Computed values

formula, theory, result, experimental value
spinel CdCr2S4, vdW-DF3-opt2, spin moment of Cr 2.70 μB, "ordered moment = 3 μB (normal cubic spinel, single crystal, for Cr, 2 K, SQUID magnetometry)"
orthorhombic CrAs, SCAN, spin moment of Cr 2.75 μB; spin moment of As 0.00 μB, "ordered moment = 1.67 μB (MnP type, for Cr, double-helix order)"
spinel CdCr2O4, r²SCAN+D3, spin moment of Cr 2.43 μB, -
spinel ZnCr2Se4, PBE0, spin moment of Cr 2.99 μB, "ordered moment = 3 μB (for Cr, 4.2 K)"